Calculated properties

In6N3PAs2 (P3m1), P3m1 order with 17% unlike pairs by PET-MAD-S 1.6 (machine-learned potential) => incompressibility 85 GPa
Co6Ge5 (C2/m) by DFT-r2SCAN => average net Bader charge per Co atom -0.06 e, average net Bader charge per Ge atom 0.08 e
Ti3AlC2 (P63/mmc) by B3LYP => polycrystalline shear modulus G 135 GPa, Young's modulus of a randomly oriented polycrystal 318 GPa, ν_iso 0.177, elastic constant C11 376 GPa, elastic constant C12 76.3 GPa, elastic constant C13 67.1 GPa; vs lab value: shear modulus 124 GPa (295 K, pulse-echo ultrasound), Young's modulus 301 GPa (polycrystal, coarse-grained), Poisson's ratio 0.2 (295 K, pulse-echo ultrasound)
K6O (P-3m1) by r2SCAN, for the best-conducting or the mean polarisation => lowest plasmon energy ħω_p (highest-conductivity or averaged polarization) 2.83 eV
SnCdCu2Se3S (Cm) by r2SCAN + spin-orbit coupling (remark: The undoped crystal's own electrons and holes change the coefficient by 10 μV/K or more up to 10¹⁹ per cm³ at 300 K, up to 10²⁰ at 600 K and up to 10²⁰ at 900 K, and the second set's often at heavier doping and lower temperature too. Those values, of which some even have their sign reversed, hang on the gap, and on giving electrons and holes the same relaxation time. r2SCAN usually makes a gap too narrow. HSE06 gives these bands a gap of 0.71 eV) => intrinsic Seebeck coefficient along the direction of highest electrical conductivity at 300 K -104 μV/K, intrinsic Seebeck coefficient along the direction of highest electrical conductivity at 600 K -78 μV/K, intrinsic Seebeck coefficient along the direction of highest electrical conductivity at 900 K -69 μV/K, thermoelectric power of the undoped crystal along its second-best conducting axis at 300 K -86 μV/K, thermoelectric power of the undoped crystal along its second-best conducting axis at 600 K -52 μV/K, thermoelectric power of the undoped crystal along its second-best conducting axis at 900 K -39 μV/K
Sr2Sc2O5 (C2/m), (010) surface, 4.1 Å film by DFT-r2SCAN => calculated lowest direct bandgap 3.358 eV
Cu2BeSiTe4 (I-42m), Cu on Be's site by r2SCAN+rVV10 with HSE06 band edges => acceptor level (0/-) above Ev 0.04 eV, acceptor level (0/-) below Ec 0.78 eV
Hf2YN3 (I4/mmm) by DFT-HSE06 => calculated band gap 0.0 eV
Ag7Y2O2Br7Cl2 (I4/mmm) by DFT-r2SCAN => enthalpy of formation -1.3 eV/atom
Zn11PdCa (C2/m) by DFT-r2SCAN => Pd 4d orbital occupancy per atom 9.6, palladium 4d band centre (filled states only, Fermi level at zero) -3.61 eV, Zn 3d orbital occupancy per atom 10, zinc 3d band centre (filled states only, Fermi level at zero) -7.67 eV
CuGePS (R3m), Mg_Cu by DFT-HSE06 => donor level (+/0) above Ev 0.62 eV, donor level (+/0) below Ec 0.03 eV
SrSiN2 (I-42d) by DFT-r2SCAN => main component Vzz of the EFG tensor at N 2.42 ×10²¹ V/m², asymmetry parameter η of the N EFG tensor 0.81, N quadrupolar coupling magnitude 1.20 MHz, max. NQR freq. (N) 1.14 MHz
KNaTeF6 (P312) by DFT-r2SCAN => conduction-band density-of-states effective mass 1.7 m_e, conduction band effective density of states Nc at 300 K 5.4e+19 cm⁻³, energy offset of the second conduction band from the first 1.07 eV, hole effective mass 19 m_e, m*_DOS,h 27 m_e, valence band effective density of states Nv at 300 K 3.5e+21 cm⁻³
ZrBa4O6 (R-3c), holes by r2SCAN + spin-orbit coupling => Seebeck coefficient S at T = 900 K and doping concentration 1e+18 cm⁻³ 769 μV/K, Seebeck coefficient S at T = 900 K and doping concentration 1e+19 cm⁻³ 571 μV/K, Seebeck coefficient S at T = 900 K and doping concentration 1e+20 cm⁻³ 374 μV/K, Seebeck coefficient S at T = 900 K and doping concentration 1e+21 cm⁻³ 192 μV/K
BiLa4As2P (P2/m) by r2SCAN+rVV10 => enthalpy of formation -1.7 eV/atom
AuPO4 (C2/c) by DFT-HSE06 => calculated band gap 3.6 eV
SnRh5Mg2B2 (P4/mbm) by DFT-r2SCAN => g(EF) 0.21 per eV per atom
Al4Co2HfSc (Amm2) by DFT-r2SCAN => g(EF) 0.60 per eV per atom
YCo2B2 (I4/mmm) by r2SCAN+rVV10 => cell volume per atom 12 Å^3/atom; vs lab value: volume 11.84 Å³/atom (diffraction)
Zn3Co4Mn2 (P-3m1) by DFT-r2SCAN => main component Vzz of the EFG tensor at Mn 1.59 ×10²¹ V/m², asymmetry parameter η of the Mn EFG tensor 0.00, Mn quadrupolar coupling magnitude 12.7 MHz, max. NQR freq. (Mn) 3.80 MHz
rhombohedral TiBaO3 (R3m) by DFT-r2SCAN => specific heat c at T = 300 K 0.435 kJ/(kg K)
ScYO2Te (P2_1/m) by r2SCAN + spin-orbit coupling => undoped Seebeck coefficient at 900 K in the density-of-states scattering model 344 μV/K
CHN5O3 (Cc), -1.6% uniaxial strain along [001] by HSE06+D3 => cell volume per atom 11 Å^3/atom; vs lab value: unstrained CHN5O3 (Cc): volume 11.22 Å³/atom (173 K, diffraction)
BaCr2RuO6 (P2/m) by r2SCAN+U => largest atomic magnetic moment 2.42 Bohr magnetons, magnetic polarization J 0.08 T, lowest energy among non-FM spin configurations, referenced to FM -31 meV per magnetic atom
AuO (C2/c) by DFT-r2SCAN => cell volume per atom 16 Å^3/atom
Hf3SiO8 (I-42m) by DFT-r2SCAN (remark: elastically unstable) => volumetric mass density 9.07 g cm⁻³
Co2MgB2 (I4/mmm) by DFT-r2SCAN => incompressibility 193 GPa
RhTi (P4/mmm) by vdW-DF3-opt2 => net magnetic moment μ 0.0 μB/atom
Ti3Te4 (P6_3/m) by r2SCAN+rVV10 => volumetric mass density 5.85 g cm⁻³
PtTeS/WS2 vdW heterojunction by r2SCAN+rVV10 with HSE06 band edges (remark: this method failed a lab check: barrier for holes) => valence-band offset (bottom layer minus the top layer) 0.600 eV
Y4CNO2 (I4/mmm), Vac_N[0], 32-atom supercell by MS0 => density of states within about 0.4 eV of the Fermi energy 0.214 states/eV per atom
cubic FeBaO3 (Pm-3m), -1.2% [111] uniaxial strain by DFT (LDA) => net magnetic moment μ 0.7 μB/atom; vs lab value: unstrained FeBaO3 (cubic perovskite, Pm-3m): saturation moment per atom 0.7 μB (powder, in a saturating field, magnetisation)